Computed values

Crystal  Symmetry  System  Theory  Remark  Result  expt.
pyrite-type SnO2  Pa-3  -  HSE06  -  magnetic moment per atom 0.0 μB/atom  -
ScGeTe  P4/nmm  no spin  r2SCAN  -  shear modulus of elasticity 40 GPa; Young's modulus 100 GPa  -
Ga(SO4)F  P1  -  r2SCAN+rVV10  -  shear modulus of elasticity 24 GPa; Young's modulus 62 GPa  -
WOI₃  P4₂/mnm  -  r2SCAN+rVV10  -  theoretical density 6.39 g/cc; energy relative to the most stable decomposition products -32 meV atom⁻¹; crystal binding energy relative to isolated atoms 3.89 eV/atom  -
InGa₂PBi₂  I4̄m2  -  PET-OMat-S (machine-learned potential)  -  min. optical phonon freq. at Γ (imag. as negative) 23.89 cm-1  -
wurtzite CdTe  P63mc  -  PET-MAD-S 1.6 (machine-learned potential)  -  volume per atom 35 Å³ per atom  CdTe (F-43m): volume 34.01 Å³/atom (diffraction)
CoVO(PO₄)  C2/c  -  r2SCAN+U  -  largest site-resolved magnetic moment 2.64 Bohr magnetons; magnetization 0.66 T; min(E_non-FM) − E_FM 6 meV per magnetic atom  -
KBaCeBiO6  F-43m  -  r2SCAN  -  formation energy per atom -2.4 eV/atom  -
Ra₂HgBi₂  Ibam  -  r2SCAN+rVV10  -  theoretical density 8.44 g/cc; energy relative to the most stable decomposition products 26 meV atom⁻¹; crystal binding energy relative to isolated atoms 2.66 eV/atom  -
NaCl-type NdBi  -  -  r2SCAN+rVV10  4f moments left out  magnetic moment per atom 0.0 μB/atom  -
Lu₇Ni₂Te₂  Imm2  -  r2SCAN  -  volume per atom 24 Å³ per atom  volume 24.54 Å³/atom (diffraction)
w-BN  P63mc  -  GFN1-xTB (tight binding)  -  Hill shear modulus 361.2 GPa; aggregate Young's modulus Y (VRH) 827.1 GPa; elastic constant C11 905.1 GPa; elastic constant C12 169.1 GPa; elastic constant C13 76.54 GPa; elastic constant C33 1041 GPa  BN (cubic (c-BN), F-43m): shear modulus 405 GPa; BN (α, P63/mmc): Young's modulus 84.83 GPa (ceramic, 298 K, hot-pressed, parallel to pressing direction)
CoCuBe2  I4/mmm  -  isotropic Eliashberg theory in r2SCAN  -  r2SCAN-based critical temperature within the isotropic Migdal–Eliashberg formalism 0.0 K  -
Th₂Al₂B₉  I4/mmm  -  r2SCAN  -  volume per atom 12 Å³ per atom  -
Cs₂TiI₄Cl₂  I4/mmm  -  r2SCAN  -  electronic contribution to the dielectric constant from r2SCAN 4.38  -
InAg2Sb  P-6m2  -  PET-MAD-S 1.6 (machine-learned potential)  without LO-TO splitting  maximum zone-center phonon frequency (no LO-TO splitting) 185 cm-1  -
Li₂Mg₂In  R3̄m  -  r2SCAN  -  integrated solar absorptance A_sol of an optically flat surface 35 %; LSPR quality factor −ε′/ε″ (λ = 250 nm) 2.84; reflectivity R(λ = 250 nm) 78 %; visible light transmittance of a film 10 nm thick 11 %  -
CsVTeO₆  Imma  -  r2SCAN  -  theoretical density 5.36 g/cc; crystal binding energy relative to isolated atoms 4.60 eV/atom  -
RbSn  P4̄3m  -  r2SCAN  -  magnetic moment per atom 0.0 μB/atom  -
cuprostibite (Cu₂Sb)  -  -  r2SCAN  -  calculated electronic band gap 0.0 eV  band gap 0 eV (a metal, no gap)
K₂Ni₃Se₄  Fddd  -  HSE06  -  calculated electronic band gap 1.6 eV  -
KCr(CO₃)₂  R3̄  -  r2SCAN+U  the magnetic order is undecided  magnetic moment per atom 0.3 μB/atom  -
In₂GaPAs₂  I4̄m2  -  SevenNet-0 (machine-learned potential)  -  volume per atom 26 Å³ per atom  -
KLiS  P4/nmm  -  r2SCAN  -  theoretical density 2.01 g/cc; energy relative to the most stable decomposition products -41 meV atom⁻¹; crystal binding energy relative to isolated atoms 3.22 eV/atom  -